r2SCAN meta-GGA gives Nb3Al2C (P4132) an average on-site force constant of Nb of 234 N/m, an average on-site force constant of Al of 141 N/m and an average on-site force constant of C of 237 N/m.
DFT (PBEsol) predicts that MnPt2Sb (I4/mmm) has a calculated density of 14.61 g/cm³, an average nearest-neighbor distance ⟨dNN⟩ of 2.821 Å, an a of 3.989 Å, a unit-cell edge length c of 8.096 Å and an average distance from the Pt site to its 12 nearest neighbors of 2.835 Å.
r2SCAN meta-GGA predicts that FeCoRh (I4mm) has a net magnetization of 1.85 T and a spin polarization ratio at the Fermi level of -56 %.
r2SCAN+U predicts that Fe2Al2As2O9 (Pbam, no. 55) has a bulk modulus B0 of 109 GPa.
r2SCAN + spin-orbit coupling gives LiSrMnCl6 (C2, no. 5) a magnetocrystalline anisotropy constant of 0.29 MJ/m³, a magnetic anisotropy energy (MAE) of 0.40 meV per magnetic atom, a magnetic anisotropy field HK of 3.4 T, a dimensionless magnetic hardness (κ) of 2.83, a theoretical maximum energy product of 9 kJ/m³ and a magnetization due to electron spin of 0.21 T.
sX-LDA predicts that Y3GaO (Pm-3m, no. 221) has a calculated energy band gap of 0.00 eV.
BEEF-vdW gives PdNi3B2 (Fmm2, no. 42) (+2% uniaxial strain along [100], other dimensions held) a calculated energy band gap of 0.00 eV.
r2SCAN meta-GGA predicts that Nb4Ru5Ir4 (I4/m) has an absorption cross section per unit volume of a small sphere in water from 400 to 700 nm of 7.4 μm²/μm³ and an absorption cross section per unit volume of a small sphere in water from 700 to 1350 nm of 2.7 μm²/μm³.
PET-OMat-S (machine-learned potential) predicts that BeCu2Cl4 (I-42m, no. 121) (at 16 GPa) (remark: without LO-TO splitting) has a highest optical phonon frequency at Γ of 622 cm⁻¹.
r2SCAN meta-GGA gives Nb3W2B6 (Cmmm, no. 65) an average Bader volume per Nb atom of 11.7 Å3, an average Bader volume per W atom of 13.9 Å3 and an average Bader volume per B atom of 8.6 Å3.
DFT-LDA predicts that KMgN3O6 (R3, no. 146) (remark: doubtful) has a hole effective mass (harmonic mean over directions) of 4.296 m₀.
r2SCAN meta-GGA gives Sc2Rh2O7 (Fd-3m) a calculated energy band gap of 0.00 eV.
r2SCAN meta-GGA predicts that RhPdPt6 (P4/mmm, no. 123) has a 11 component of the elastic stiffness tensor in Voigt notation of 321 GPa, a 12 component of the elastic stiffness tensor in Voigt notation of 214 GPa, a 13 component of the elastic stiffness tensor in Voigt notation of 211 GPa, a 33 component of the elastic stiffness tensor in Voigt notation of 317 GPa, a 44 component of the elastic stiffness tensor in Voigt notation of 109 GPa and a 66 component of the elastic stiffness tensor in Voigt notation of 110 GPa.
r2SCAN + spin-orbit coupling predicts that holes in CdIn4As4S (R3m, no. 160) (remark: The undoped crystal's own electrons and holes change the coefficient by 10 μV/K or more up to 10¹⁸ per cm³ at 300 K, up to 10¹⁹ at 600 K and up to 10²⁰ at 900 K, and the second set's often at heavier doping and lower temperature too. Those values, of which some even have their sign reversed, hang on the gap, and on giving electrons and holes the same relaxation time. r2SCAN usually makes a gap too narrow. HSE06 gives these bands a gap of 0.39 eV) has a 300 K Seebeck coefficient when doped to 1e+18 carriers per cubic centimeter of 228 μV K⁻¹, a 300 K Seebeck coefficient when doped to 1e+19 carriers per cubic centimeter of 159 μV K⁻¹, a 300 K Seebeck coefficient when doped to 1e+20 carriers per cubic centimeter of 65 μV K⁻¹ and a 300 K Seebeck coefficient when doped to 1e+21 carriers per cubic centimeter of 27 μV K⁻¹.
r2SCAN+U gives RaLaFe2O5 (P4/mmm, no. 123) a bulk modulus B0 of 130 GPa.
r2SCAN meta-GGA gives CaCu2Si (R-3m, no. 166) a ρ(300 K) of 17.2 μΩ-cm.
r2SCAN meta-GGA predicts that kappa-phase Zr9Mo4O3 (at 300 K) (remark: metallic, and in good metals electrons carry most of the heat; the lattice part leaves out scattering by electrons, so may be too high) has a phononic part of the thermal conductivity of 9.8 W/(m K), a phonon thermal conductivity of the isotopically pure crystal of 10 W/(m K), a polycrystalline lattice thermal conductivity (100 nm grain size) of 5.5 W/(m K), a lattice heat diffusivity of 4.5 mm²/s, a CV/V of 2.18 MJ/(m³ K) and a heat-capacity-weighted mean anharmonic linewidth relative to frequency (%) of 0.62.
HSE06 hybrid DFT predicts that RbTlClF (P3m1) has a calculated energy band gap of 4.65 eV.
r2SCAN meta-GGA gives Gd2Zr2O7 pyrochlore a total magnetic moment per atom of 0.00 μB per atom.
r2SCAN+rVV10 with HSE06 band edges predicts that a film of TiO2(110) [P42/mnm] on CdTe(110) [F-43m] has an Ev(film) - Ev(substrate) of -2.48 eV and an Ec(film) - Ec(substrate) of -0.40 eV. In experiments on the interface of TiO2 with CdTe, the conduction band offset is 0.7 eV (CdTe's edge is the higher, from measured band energies plus literature band gaps, XPS and UPS).
LDA+SOC gives ThTeF2 (Pmmn, no. 59) (-2.4% uniaxial strain along [001]) a calculated energy band gap of 0.95 eV.
r2SCAN meta-GGA predicts that Ca2Cu3ZnGa4 (P-4m2) has an imaginary part of the interband dielectric function at 0.5 eV of 53, an imaginary part of the interband dielectric function at 0.75 eV of 39, an imaginary part of the interband dielectric function at 1 eV of 25, an imaginary part of the interband dielectric function at 1.25 eV of 18, an imaginary part of the interband dielectric function at 1.5 eV of 17 and an imaginary part of the interband dielectric function at 2 eV of 15.
r2SCAN meta-GGA predicts that Na2(SH)Br (P21/m, no. 11) has a ΔHf of -1.21 eV atom⁻¹.
r2SCAN+rVV10, from the optical spectrum gives TaC (P63/mmc, no. 194) an ωp,intra of 4.30 eV. In the lab, TaC (Fm-3m) shows a plasma energy of 7.9 eV (fit to optical phase data).